Computed values

Be4Ga2Ge3SiN10 (space group C2) | r²SCANh | calculated smallest direct band-gap energy E_g,dir 4.35 eV | ρ 4.96 g/cc
ordered Hg0.5Zn0.5Te (space group Cm), positive charge carriers (holes) | HSE06 with spin–orbit coupling | 300 K Seebeck coefficient when doped to 1e+18 carriers per cubic centimeter 377 uV/K | 300 K Seebeck coefficient when doped to 1e+19 carriers per cubic centimeter 206 uV/K | 300 K Seebeck coefficient when doped to 1e+20 carriers per cubic centimeter 90 uV/K | 300 K Seebeck coefficient when doped to 1e+21 carriers per cubic centimeter 28 uV/K
strontium gallate (space group P21), fluorine-on-oxygen substitution (FO), Wyckoff position 2a (0.09, 0.48, 0.73) | r²SCAN with HSE06 band edges (remark: further charges may be stable) | (1+/1-) transition level above the valence band 4.29 eV | (1+/1-) transition level below the conduction band 0.52 eV
Na2Mg3Te4 (space group Pm) | r2SCAN | K_0 20 GPa
Cu2ZrTe3 (space group C2/m) | HSE06 with spin–orbit coupling | ratio of electrical conductivity to relaxation time at 300 K without doping 0.049 ×10¹⁸ per Ω m s | ratio of electrical conductivity to relaxation time at 600 K without doping 0.75 ×10¹⁸ per Ω m s | ratio of electrical conductivity to relaxation time at 900 K without doping 2.3 ×10¹⁸ per Ω m s
Rb2CaGeI6 (space group Fm-3m) | r²SCAN+rVV10 | EFG V_zz (Rb) 0.00 ×10²¹ V/m² | EFG V_zz (Ca) 0.00 ×10²¹ V/m² | EFG V_zz (Ge) 0.00 ×10²¹ V/m² | EFG V_zz (I) 28.5 ×10²¹ V/m² | I quadrupolar asymmetry parameter η_Q 0.00 | absolute value of the nuclear quadrupole coupling constant of iodine 475 MHz
K4BeO3 (space group P-1) | HSE06 | calculated smallest direct band-gap energy E_g,dir 3.52 eV | calculated E_g (with SOC) 3.49 eV
LiReO2F4 (space group P-421m), n-type conduction | HSE06 with spin–orbit coupling (remark: The electrons are so heavy that they may hop rather than move in bands, which the calculation assumes) | 600 K Seebeck coefficient when doped to 1e+18 carriers per cubic centimeter -862 uV/K | 600 K Seebeck coefficient when doped to 1e+19 carriers per cubic centimeter -664 uV/K | 600 K Seebeck coefficient when doped to 1e+20 carriers per cubic centimeter -465 uV/K | 600 K Seebeck coefficient when doped to 1e+21 carriers per cubic centimeter -265 uV/K
Ti5Sn3B (space group P63/mcm) | r2SCAN | real dielectric function ε_1(633 nm) -0.12 | imaginary part of the dielectric function at 633 nm 22
Bi2OS2 (space group P4/nmm) | AMSET without the carriers' screening of phonons (r²SCAN's bands fitted to HSE06's, with spin-orbit coupling) | ratio of POP to total scattering rate for electrons in the pristine crystal at T = 600 K 93 % | n-type power factor anisotropy at 600 K (AMSET, best-axis peak over worst-axis value at the same doping) 1000 | n-type PF_max at 600 K (AMSET, best axis) 25.8 μW/(cm K²) | AMSET n-type conductivity at 600 K for n = 10¹⁹ cm⁻³ 91 S/cm | electron mobility at n = 10¹⁹ cm⁻³ and 600 K (AMSET) 57 cm² V⁻¹ s⁻¹
V3FeAs4 (space group Pm) | r2SCAN | g(E_F) 0.34 per eV per atom
Ca2HoUO6 (space group R3) | r²SCAN+U (remark: 4f levels left out) | distance to the convex hull 2 meV/atom | ρ 6.59 g/cc | total magnetization excluding 4f moments 1 μB per formula unit
C7H10OS4Si (space group P-1) | r²SCAN+rVV10 | distance to the convex hull 269 meV/atom | cohesive energy (E_coh) 4.35 eV per atom | ρ 1.62 g/cc
La5Au2C2 (space group Pbam) | r2SCAN | rigidity modulus 18.8 GPa | Young's modulus 50.2 GPa | lateral contraction ratio ν 0.33 | ρ 7.79 g/cc | K 49.2 GPa | universal anisotropy index A^U 0.52
wurtzite AlN (space group P63mc), B on Al's site next to Zr on Al's site | HSE06 (remark: some electrons of B_Al–Zr_Al(-2) may be the host's own) | (1-/2-) double acceptor level above the valence band 5.51 eV | (1-/2-) double acceptor level below the conduction band 0.09 eV
LiHoW2O8 (space group P2/c), absolute temperature 300 K | r2SCAN | median phonon MFP for thermal transport 3.1 nm | v_median of heat-carrying phonons 1.9 km/s | median phonon scattering time for heat-carrying modes 1.7 ps
LaAgO2 (space group R-3m) | r2SCAN | lattice thermal conductivity along the a axis at 300 K from the Boltzmann transport equation with r2SCAN 7.70 W/(m·K) | b-axis κ_l at T = 300 K obtained by solving the BTE with the r²SCAN functional 7.70 W/(m·K) | lattice thermal conductivity along the c axis at 300 K (BTE, r2SCAN) 9.24 W/(m·K) | cutoff MFP giving half of the total lattice thermal conductivity at 300 K by the BTE with the r2SCAN meta-GGA 33.2 nm | direction-averaged phonon thermal conductivity of the isotopically pure crystal at 300 K from the Boltzmann transport equation with r2SCAN 8.25 W/(m·K) | relative weight of four-phonon processes in the scattering of heat-conducting phonons at 300 K (r2SCAN Boltzmann transport) 14.8 %
Zn2SnSe4(101) surface (space group I-42m), outermost layer Se, subsurface Zn | r²SCAN+rVV10 | directionally averaged tensile surface stress -0.1 N/m
Sr2CrSnO6 (space group P4/mmm) | HSE06 | magnitude of the largest Cr magnetic moment within atomic spheres 1.66 μ_B
KYRuH6 (space group F-43m) | r2SCAN | ΔE_f -0.49 eV per atom
RbNa2MnH6 (space group P21/c) | r2SCAN | distance to the convex hull 49 meV/atom | cohesive energy (E_coh) 2.19 eV per atom | ρ 2.50 g/cc
NbV8Al2 (space group C2/m) | r2SCAN | ΔE_f -0.10 eV per atom
PbAlO(BO3) (space group Pnma) | B3LYP | cell length a 7.235 Å | unit-cell edge length b 5.805 Å | lattice parameter c 8.059 Å; vs lab value: a = 6.921, b = 5.713, c = 8.021 Å (295 K, powder neutron diffraction, on the paper's own axes)
D022 VPd3 (space group I4/mmm) | LDA (VWN) | total magnetic moment per atom 0.00 μB/atom